Computed values

| formula | symmetry | case | functional | remark | highest zone-center phonon [cm⁻¹] | measured |
|---|---|---|---|---|---|---|
| Cs2AgBiBr6 double perovskite | - | - | GGA-PBEsol | without LO-TO splitting | 175 | highest zone-centre phonon = 177.3 cm⁻¹ (single crystal, multi-wavelength Raman spectroscopy) |
| Al3PAs2 | P3m1 | - | GFN1-xTB (tight binding) | without LO-TO splitting | 408 | - |
| ZnIn2Te4 | I-4 | - | GGA-PBEsol | without LO-TO splitting | 182 | highest zone-centre phonon = 171 cm⁻¹ (far-infrared reflectivity) |
| SiSn | P3m1 | - | GGA-PBEsol | without LO-TO splitting | 447 | - |
| In2AlP2Sb | I-4m2 | - | GGA-PBEsol | without LO-TO splitting | 378 | - |
| K3Au3Sb2 | R-3m | - | r2SCAN+rVV10 | without LO-TO splitting | 191 | - |
| antifluorite Li2Se | Fm-3m | -1% uniaxial strain along [111] | GGA-PBEsol | without LO-TO splitting | 361 | - |
| Na3PO4 | Pnma | - | r²SCAN | without LO-TO splitting | 1090 | - |
| β-Sn | I41/amd | +2.4% biaxial strain in the (001) plane, other dimensions held | WC | without LO-TO splitting | 120 | Sn (β-Sn, I41/amd): highest zone-centre phonon = 126.6 cm⁻¹ (Γ5 mode, zero-pressure value of fit to pressure data, Raman spectroscopy) |
| TiMoN2 | P-6m2 | - | r²SCAN | without LO-TO splitting | 583 | - |
| rock-salt BaS | - | - | GGA-PBE | without LO-TO splitting | 137 | highest zone-centre phonon = 150 cm⁻¹ (infrared reflection TO mode) |
| BaCu2S2 | I4/mmm | - | r2SCAN+rVV10 | without LO-TO splitting | 303 | - |
| InGa2AlP4 | I-42m | - | GGA-PBEsol | without LO-TO splitting | 445 | - |
| Al2PSb | P3m1 | at 2 GPa | GGA-PBEsol | without LO-TO splitting | 427 | - |
| HfTaSi | Ima2 | - | GGA-PBEsol | without LO-TO splitting | 396 | - |
| Cs2SnGeBr6 | Cm | - | r2SCAN+rVV10 | without LO-TO splitting | 176 | - |